Simulation summary

Task: estimate the DFT (r2SCAN) result for Ta3Nb2Mo (P21/m, monoclinic).
Answer: n(Ta 5d) per atom summed over filled states 3.9, band center ε_5d − EF of occupied Ta states -1.88 eV, n(Nb 4d) per atom summed over filled states 4.3, band center ε_4d − EF of occupied Nb states -1.72 eV, n(Mo 4d) per atom summed over filled states 5.3 and band center ε_4d − EF of occupied Mo states -1.99 eV

Task: estimate the DFT (r2SCAN) result for Mg2ScCr3Se8 (R-3m, rhombohedral).
Answer: mean Mg Bader volume 6.9 Å³, mean Sc Bader volume 10.5 Å³, mean Cr Bader volume 11.0 Å³ and mean Se Bader volume 32.6 Å³

Q: What does hybrid DFT (HSE06) give for chalcopyrite CdGeAs2 (I-42d) (+2.4% shear strain between [001] and [110])?
A: The theoretical Eg (direct) is 0.437 eV, the strain energy Es is 2.049 meV atom⁻¹ and the shear stress τ is 1.081 GPa.
When unstrained CdGeAs2 (I-42d) is measured, the band gap is 0.53 eV.

Q: What does r2SCAN+U give for Ba2FeScO6 (Fm-3m)?
A: The energy above the convex hull is 10 meV atom⁻¹ and the density is 6.09 g/cm³.